Values from experiment

## BaYb6Si7O24 (P21/m, Z = 2, diffraction)
Experimental results
unit-cell volume: 981.6 Å³

## SeO2 (tetragonal, P42/mbc, 24 atoms per cell)
Experimental results
unit-cell volume: 354.6 Å³